Calculated properties

Task: estimate the r2SCAN+rVV10 result for Cs6PoCl4 (Cmcm, #63).
Answer: ΔE_hull 56 meV/atom, crystal binding energy relative to isolated atoms 3.08 eV atom⁻¹, calculated density 3.88 g/cm3 and energy of formation including the spin-orbit interaction -1.940 eV atom⁻¹

Q: What does r2SCAN+rVV10 give for TlAm2I6 (P-31m, #162)?
A: The calculated band gap in the presence of spin-orbit coupling is 0.00 eV.

Q: What does HSE06 give for La2SiBr2 (P-3m1, #164)?
A: The calculated Eg is 0.60 eV.

Task: estimate the r2SCAN result for a (112) slab of SrGa2(P2O7)2 (P-1, #2) (O termination above a half layer of O and O).
Answer: E_surf 0.82 J m-2

Q: What does r2SCAN give for Ba2Ca(BO3)2 (C2/m, #12) (at 300 K)?
A: The lattice thermal conductivity (kL) is 2.7 W m⁻¹ K⁻¹, the isotopically pure lattice thermal conductivity is 2.7 W m⁻¹ K⁻¹, the polycrystalline lattice thermal conductivity (100 nm grain size) is 2.0 W m⁻¹ K⁻¹, the thermal diffusivity due to phonons is 1.3 mm²/s, the isochoric volumetric heat capacity is 2.10 MJ/(m³ K) and the heat-capacity-weighted anharmonic phonon linewidth as a percentage of frequency is 3.2.

Q: What does r2SCAN+rVV10 with HSE06 band edges give for interstitial In in BaIn2Se4 (Fddd) (remark: further charges may be stable)?
A: The trap level Et − Ev (+3/+1) is 0.28 eV and the trap depth Ec − Et (+3/+1) is 2.39 eV.

Q: What does HSE06 give for Bi2TeO6 (Cmce, #64) (+1% uniaxial strain along [010])?
A: The calculated smallest direct gap is 2.835 eV.

Q: What does r2SCAN give for Pd8InGe2 (Immm, #71)?
A: The CIELAB lightness is 83, the CIELAB a* is -1, the yellowness (b*) is 4 and the CIELAB chroma C* is 4.

Task: estimate the r2SCAN result for a (102) slab of LaNiC (P4_2/mmc, #131) (no spin).
Answer: E_surf 1.38 J m-2

Q: What does r2SCAN give for SnSi5C4Ge2 (Pmm2)?
A: The near-Fermi-level density of states (DOS, window half-width ≈ 0.4 eV) is 0.105 states/eV per atom.

Q: What does r2SCAN give for Y3BiO6 (R-3, #148)?
A: The ΔE_hull is 90 meV/atom, the crystal binding energy relative to isolated atoms is 6.31 eV atom⁻¹, the calculated density is 6.11 g/cm3 and the energy of formation including the spin-orbit interaction is -3.095 eV atom⁻¹.

Task: estimate the r2SCAN+rVV10 result for the 119Sn Mössbauer spectrum of Rb2KSnBr5 (Cmc2_1, #36).
Answer: isomeric shift of Sn referred to CaSnO3 or SnO2 4.05 mm/s, electric quadrupole splitting at the tin nucleus -0.49 mm/s, electric field gradient (EFG) Vzz at tin nuclei 5.66 ×10²¹ V/m² and η of the EFG at Sn 0.51

Task: estimate the r2SCAN result for the boron interstitial (B(i)) in IrN2 (P2_1/c, #14) (remark: may include the filling of a band, with the framework broken).
Answer: interstitial boron binding energy -2.58 eV

Q: What does r2SCAN give for HfTiInN (P-3m1, #164)?
A: The Ti–N nearest-neighbor distance is 2.11 Å, the Hf–N nearest-neighbor distance is 2.23 Å and the Ti–In nearest-neighbor distance is 2.98 Å.

Q: What does r2SCAN give for LiCu3TiSe4 (P-43m)?
A: The hole eff. mass (directional harmonic avg.) is 0.636 m_0.

Q: What does r2SCAN+rVV10 with HSE06 band edges give for cubic Si (111) covered by cubic BaF2 (111)?
A: The band offset VBM(BaF2) − VBM(Si) is -6.17 eV and the band offset CBM(BaF2) − CBM(Si) is 1.55 eV.

Task: estimate the PBEsol result for CdAlGaSe3Te (P1, #1) (+3% biaxial strain in the (100) plane).
Answer: lowest ω_opt(Γ) (< 0 if imaginary) 56.27 cm⁻¹, average ε∞ 7.565 and mean long-wavelength refractive index 2.750

Q: What does r2SCAN+rVV10 with HSE06 band edges give for C2/m Ga2O3(100) on Pnma NdBO3(011) (remark: 4f levels left out)?
A: The band offset VBM(Ga2O3) − VBM(NdBO3) is -0.94 eV and the band offset CBM(Ga2O3) − CBM(NdBO3) is -3.20 eV.

Task: estimate the RPBE result for orthorhombic Fe7C3 (Pnma, #62).
Answer: a-axis length 4.552 Å, b 6.909 Å and unit-cell parameter c 11.825 Å
Experimentally, Fe7C3 (Pnma) has a = 4.537, b = 6.892, c = 11.913 Å (diffraction, on the paper's own axes).

Q: What does r2SCAN+rVV10 shifted to the HSE06 gap give for C7H8BrNO (P-1, #2)?
A: The photon energy at which the direct absorption coefficient reaches 1 μm⁻¹ is 4.40 eV, the calculated onset–gap separation (E_onset − E_gap) is 0.05 eV, the photon energy at which the direct absorption coefficient reaches 10 μm⁻¹ is 4.47 eV, the α_dir(589 nm) is 0.00 per μm and the maximum theoretical PV efficiency for a 0.5-micrometer-thick absorber (direct absorption only) is 0.0 %.

Task: estimate the r2SCAN+rVV10 result for C5H12N2O3 (P2/c).
Answer: average atomic basin volume of carbon from Bader analysis 6.7 Å³, average atomic basin volume of hydrogen from Bader analysis 5.4 Å³, average atomic basin volume of oxygen from Bader analysis 14.1 Å³ and average atomic basin volume of nitrogen from Bader analysis 17.6 Å³

Task: estimate the r2SCAN+rVV10 result for Rb3TlCe3S8 (R-3m, #166).
Answer: Fermi-level density of states g(EF) in the presence of SOC 1.06 per eV per atom

Task: estimate the r2SCAN result for RbSi (I4_1/acd, #142).
Answer: effective mass of electrons 0.43 m_0

Task: estimate the r2SCAN result for Ca4Au3Sb (I4/mmm, #139).
Answer: elastic stiffness coefficient c33 87.67 GPa, elastic stiffness coefficient c44 25.60 GPa, ν (Hill average) 0.286, vL (polycrystal) 3.447 km/s, polycrystalline transverse sound velocity 1.888 km/s and elastic-constant Debye temperature TD 215.0 K